Ag5GeO4 (space group P2_1/c, no. 14); r²SCAN shifted to the HSE06 gap; calculated blueshift of the absorption onset from the bandgap: 0.32 eV; direct-transition absorption onset at α = 10 × 10⁴ cm⁻¹: 2.32 eV; α at 589 nm (direct transitions only): 1.5 per μm; ideal solar cell efficiency for a 0.5 μm thick absorber with direct absorption only: 18.9 %
NdZn (space group Pm-3m); DFT (r2SCAN); σ_abs/V for a small spherical nanoparticle in water at λ = 400–700 nm: 16 μm²/μm³; σ_abs/V for a small spherical nanoparticle in water at λ = 700–1350 nm: 5.0 μm²/μm³
Na2SSe3SnZn (space group Cm, no. 8); PET-OMat-S (machine-learned potential); isotropic aggregate VS: 1.395 km s⁻¹; Debye temperature from elastic wave velocities: 153.7 K
zabuyelite (Li2CO3) (space group C2/c); hybrid DFT (HSE06); calculated Eg (direct): 7.29 eV; vs measured: optical gap 7.5 eV (roughly, between 7.1 and 7.6 eV by the onset's assumed shape, at 295 K, by reflection electron energy loss spectroscopy)
AgBaSScSe2 (space group Cmcm, no. 63), conduction-band electrons; r²SCAN + SOC; Seebeck coefficient α for a doping density of 1e+18/cm³ at 300 K: -487 μV/K; Seebeck coefficient α for a doping density of 1e+19/cm³ at 300 K: -292 μV/K; Seebeck coefficient α for a doping density of 1e+20/cm³ at 300 K: -126 μV/K; Seebeck coefficient α for a doping density of 1e+21/cm³ at 300 K: -45 μV/K
Cu13Ga2 (space group C2/m, no. 12); DFT (r2SCAN); ρ_calc: 9.04 g/cm³; decomposition energy ΔEd (compound minus competing phases): 5 meV/atom; E_coh: 3.81 eV atom⁻¹; DOS at the Fermi level: 0.279 per eV per atom
ordered Na1.5Li0.5PaSe3 (space group C2/m, no. 12); r²SCAN+rVV10; conduction-band effective mass at 4° from [101]: 5.6 m_0; conduction-band effective mass at 4° from [10−1]: 11 m_0; electron effective mass along the b axis: 14 m_0
Au4CaGe2 (space group C2/m, no. 12); DFT (r2SCAN); σ_abs/V for a small spherical nanoparticle in water at λ = 400–700 nm: 16 μm²/μm³; σ_abs/V for a small spherical nanoparticle in water at λ = 700–1350 nm: 3.8 μm²/μm³
LiRuCl2F4 (space group P-421m); r²SCAN+rVV10; minimum Ru–F interatomic distance: 1.89 Å; minimum Li–F interatomic distance: 1.98 Å; minimum Ru–Cl interatomic distance: 2.21 Å
AsFeMn (space group P-62m, no. 189); DFT (r2SCAN); atomic volume: 14 A^3/atom; vs measured: volume 13.38 Å³/atom (diffraction)
cobalt(II) tantalate (CoTa2O6) (space group Pbcn, no. 60); r²SCAN+U; bulk modulus B0: 167 GPa
L12 AgPt3 (space group Pm-3m, no. 221), yttrium-on-silver substitution (Y_{Ag}), 12.5% Y doping; SCAN; density of states within about 0.4 eV of the Fermi energy: 0.767 states/eV per atom
Ca2O5Sc2 (space group C2/m, no. 12); DFT (r2SCAN); atomic volume: 12 A^3/atom
Ag2GeTeS2 (space group Imm2), neutral Ag vacancy; r²SCAN+rVV10; net magnetic moment of the vacancy supercell relative to the pristine supercell: 0.00 μ_B
Ag2BaGeSe4 (space group I222, no. 23); DFT (r2SCAN); r2SCAN Eg w/o SOC: 0.42 eV; vs measured: band gap 1.57 eV (orthorhombic)
Ba2Cu3LiSb4 (space group P-4m2, no. 115); DFT (r2SCAN); mean interband ε″ (800–2500 nm): 11
C7H7NO4S (space group P21/c); r²SCAN+rVV10; enthalpy of formation: -0.2 eV atom⁻¹
Al2EuPdPt (space group P4/nmm, no. 129); DFT (r2SCAN); 5d-projected local density of states at the Fermi level per eV per europium atom: 0.70; 4f-projected local density of states at the Fermi level per eV per europium atom: 0.84; 4d-projected local density of states at the Fermi level per eV per palladium atom: 0.26; 5d-projected local density of states at the Fermi level per eV per platinum atom: 0.24; 3p-projected local density of states at the Fermi level per eV per aluminum atom: 0.56
GeMnRu2 (space group P4/mmm, no. 123); DFT (r2SCAN); D(EF): 0.38 per eV per atom
Sc3Cu2Zn9 (space group Immm); DFT (r2SCAN); real part of the dielectric function at 633 nm: -11; ε″(633 nm): 12
S3Te4Zn7 (space group Imm2, no. 44); PET-OMat-S (machine-learned potential); bulk modulus B0: 49 GPa
Ni9Ge2As (space group P4/mmm); DFT (r2SCAN); reflectivity at 450 nm: 58 %; reflectivity at 550 nm: 67 %; reflectivity at 633 nm: 72 %; reflectivity at 650 nm: 72 %
half-Heusler BiLiMg; r²SCAN+rVV10; calculated minimum vertical band gap in the presence of SOC: 0.53 eV; vs measured: band gap 0.4 eV (antifluorite type)
SrAu2Sn2 (space group P4/nmm); DFT (r2SCAN); CIELAB lightness: 77; a*: 4; CIELAB b*: 4; C*: 5